Calculated properties

compound & symmetry & experiment & theory & volume per atom [A^3/atom] \\
\hline
D1a WNi$_{4}$ & - & volume = 11.67 Å³/atom (diffraction) & OFR2 & 11.3 \\
IrGe2 & Pnnm & - & GAM & 17.9 \\
Hg$_{2}$SeS & Pna2$_{1}$ & - & DFT (r2SCAN) & 27.9 \\
RhPd$_{8}$Ag$_{2}$ & C2/m & - & DFT (r2SCAN) & 15.3 \\